First-principles data

RPBE gives CsLaP4O12 (P2_1) a volume of 17.6 Å³ per atom. As measured, CsLaP4O12 (P21) has a volume of 16.23 Å³/atom (293 K, diffraction).
r²SCAN+U predicts that Co(BF4)F (C2/c) has a net magnetic moment of 0.00 μB per atom.
DFT-r2SCAN predicts that TaNi15Cu4 (P4/mmm) has a states at the Fermi level of 0.73 per eV per atom.
optB88-vdW predicts that Rb4HIBr2 (P2/m) (remark: without LO-TO splitting) has a highest zone-center phonon frequency of 413 cm⁻¹.
r²SCAN with HSE06 band edges gives a Se_Cl center in cubic antiperovskite Na3OCl (remark: further charges may be stable) a zero phonon line (electron capture at charge 0) of 2.20 eV, a relaxation energy (electron capture at charge 0) of 1.01 eV, a mean phonon energy (electron capture at charge 0) of 29 meV, a lower bound on the Huang Rhys factor (electron capture at charge 0) of 34.5, a classical barrier to nonradiative capture (electron capture at charge 0) of 0.35 eV and an emission peak if radiative (electron capture at charge 0) of 1.19 eV.
r²SCAN+rVV10 gives SrAg2Sb2 (P4/nmm) a mean Bader basin volume (Sr) of 20.9 Å³, a mean Bader basin volume (Ag) of 22.8 Å³ and a mean Bader basin volume (Sb) of 31.1 Å³.
r²SCAN+rVV10 gives SrLaAuTe2S (Cmcm) a nearest neighbours (Au–S) of 2.63 Å, a nearest neighbours (Au–Te) of 2.76 Å, a nearest neighbours (La–S) of 2.93 Å and a nearest neighbours (Sr–S) of 3.05 Å.
DFT-r2SCAN predicts that ScZrCSe (P6_3mc) has a shear modulus of 103 GPa, a Young's modulus of 248 GPa, a Poisson ratio of 0.21, a density of 5.75 g/cm³, a hydrostatic bulk modulus of 141 GPa and a universal anisotropy index of 0.01.
r²SCAN0 predicts that Al2PbZrO6 (R3) has a theoretical smallest direct gap of 5.743 eV and a median energy of the optical transitions of 10.34 eV.
r²SCAN+rVV10 with HSE06 band edges predicts that a Se_Cl center in AuCl (I4_1/amd) has a transition level above valence band (0/-1) of 1.11 eV and a transition level below conduction band (0/-1) of 1.03 eV.
r²SCAN with HSE06 band edges gives a V_O center in CaSeO4 (I4_1/a) (remark: further charges may be stable) a zero phonon line (electron capture at charge +2) of 4.08 eV, a relaxation energy (electron capture at charge +2) of 2.95 eV, a mean phonon energy (electron capture at charge +2) of 41 meV, a lower bound on the Huang Rhys factor (electron capture at charge +2) of 71.4, a classical barrier to nonradiative capture (electron capture at charge +2) of 0.11 eV and an emission peak if radiative (electron capture at charge +2) of 1.13 eV.
r²SCAN+U+rVV10 gives KLiMnI4 (I-4) an electron density of states mass of 1.4 m_e, an effective density of conduction states at 300 K of 4.2e+19 per cm³, a distance to the next conduction band of its spin of 0.14 eV, a hole mass of 14 m_e, a hole density of states mass of 10 m_e and an effective density of valence states at 300 K of 8.2e+20 per cm³.
r²SCAN+rVV10 predicts that NaC3H2O3N3·H2O (P-1) (remark: without LO-TO splitting) has a highest zone-center phonon frequency of 3556 cm⁻¹.
DFT-r2SCAN predicts that Sr2AgAu (Amm2) has a permittivity at 633 nm (ε1) of -5.3 and a permittivity at 633 nm (ε2) of 9.9.
DFT-HSE06 predicts that HfWO4 (Cmmm) has a theoretical band gap of 0.00 eV.
DFT-r2SCAN predicts that Ca2CuZn3Ge4 (P-4m2) has a wavelength (dip in reflectance) of 530 nm and a reflectance (dip in reflectance) of 44 %.